Values from experiment

Experiment gives V2O5 (Pmn21, Z = 2, diffraction) a unit-cell volume of 177.9 Å³.

Experiments find that B6O (rhombohedral, alpha-boron related, R-3m, hexagonal axes, Z = 6, hexagonal setting, powder X-ray diffraction) has a unit-cell volume of 309.4 Å³.

Experiments find that LaGaO3 (Pnma, 20 atoms per cell, diffraction) has a unit-cell volume of 234.9 Å³.

Experiment gives ZrInCu2 (Fm-3m, Z = 4, diffraction) a unit-cell volume of 258.5 Å³.

Experiment gives BaMnFeF7 (P21/c, Z = 4, diffraction) a unit-cell volume of 550 Å³.

Experiment gives BaGe2P2 (P42mc, 20 atoms per cell, single crystal, X-ray diffraction) a unit-cell volume of 493.3 Å³.

Experiments find that C13H17Cl2N5O2Pt (P-1, Z = 2, 301 K, diffraction) has a unit-cell volume of 881.2 Å³.

Experiments find that EuB6 (CaB6 type, Pm-3m, Z = 1, 300 K) has a unit-cell volume of 72.93 Å³.

Experiment gives HfAs (TiAs type, P63/mmc, 8 atoms per cell, 298 K) a unit-cell volume of 155.7 Å³.

Experiment gives CaMn6SiO12 (I41/acd, Z = 8, diffraction) a unit-cell volume of 1682 Å³.

Experiment gives CsSn2Cl5 (I4/mcm, Z = 4, diffraction) a unit-cell volume of 989.2 Å³.

Experiment gives C3H2P2NCl4 (P21/c, Z = 4, 100 K, diffraction) a unit-cell volume of 892.9 Å³.

Experiments find that CaMn2Ge2 (I4/mmm, Z = 2, 270 K, neutron powder diffraction) has a unit-cell volume of 187.4 Å³.

Experiments find that Ba2Cd(BO2)6 (R-3, hexagonal axes, 63 atoms per cell, X-ray diffraction) has a unit-cell volume of 769.1 Å³.

Experiments find that PdH (Fm-3m, 8 atoms per cell, powder, 77 K) has a unit-cell volume of 68.42 Å³.

Experiment gives NdP5O14 (P21/c, 80 atoms per cell, 290 K, diffraction) a unit-cell volume of 1026 Å³.